Computed values

At the r2SCAN level, tetragonal KBaNbO4 (P4/nmm) shows a V/N of 16 Å^3/atom.
According to PBE, rhombohedral InAlO3 (R3m) ((0001) biaxial strain, ε = +2.4%) has a calculated E_g^dir of 2.009 eV.
According to r²SCAN+U, monoclinic KCo2O4 (P2_1/m) has a calculated E_gap of 1.4 eV.
At the r2SCAN level, tetragonal BaPtGe3 (I4mm) shows a V/N of 22 Å^3/atom. In the lab, BaPtGe3 (I4mm) shows a volume of 21.31 Å³/atom (293 K, diffraction).
At the PBEsol level, antiperovskite Sr3NSb (Pm-3m) shows an E_f of -1.0 eV atom⁻¹.
According to r2SCAN, hexagonal SrRh6SiSb3 (P-6m2) has a calculated E_gap of 0.0 eV.
According to r²SCAN+D4, cubic Cs3SF (Pm-3m) has a V/N of 36 Å^3/atom.
At the PET-OMat-S (machine-learned potential) level, tetragonal LuZrSb (I4/mmm) shows a V/N of 24 Å^3/atom.
At the r²SCAN+rVV10 level, rhombohedral Cs3Mn2GeCl9 (R3m) shows a V/N of 28 Å^3/atom.
According to the Bethe-Salpeter equation (on r²SCAN's bands), hexagonal RbGe3TaO9 (P-6c2) (gap: G0W0) has an E_b^BSE (lowest singlet exciton) of 1.307 eV, an E(first bright exciton) − E(S_1) of 0.000 meV, an offset above S_1 of the lowest singlet exciton that is not optically dark of 0.000 meV, a total oscillator strength f_tot of the first bright exciton of 0.37 per nm³, an oscillator strength of the first bright exciton along its strongest polarization direction of 1.1 per nm³ and an E(S_1) − E(T_1) of 282.8 meV.
According to r2SCAN, WSiC2 (R3m) has a basal-plane ρλ of 13.35 10⁻¹⁶ Ω m² and a bulk resistivity × MFP, c direction of 27.68 10⁻¹⁶ Ω m².
According to the study of a defect (r²SCAN+rVV10, against HSE06's band edges), interstitial H in BaCu2Te2 (Pnma) has a ΔE_f of the defect at midgap under optimal growth conditions for its formation of 1.50 eV.
At the PBEsol+D3 level, cubic lithium antimonide (+1.6% uniaxial strain parallel to [110]) shows a V/N of 17 Å^3/atom. When unstrained Li3Sb (Fm-3m) is measured, the volume is 17.64 Å³/atom (diffraction).
According to PBE, rock-salt titanium nitride (Fm-3m) has a bulk modulus B_0 of 276 GPa. When it is measured, the bulk modulus is 277 GPa.
According to r2SCAN, tetragonal K2Np4O13 (I4/mmm) has a V/N of 15 Å^3/atom.
At the r2SCAN level, rhombohedral Sr2CuO2I (R-3m) shows a density of 4.60 g/cc, an energy above the convex hull of competing phases of 14 meV per atom and a cohesive energy E_c of 4.55 eV atom⁻¹.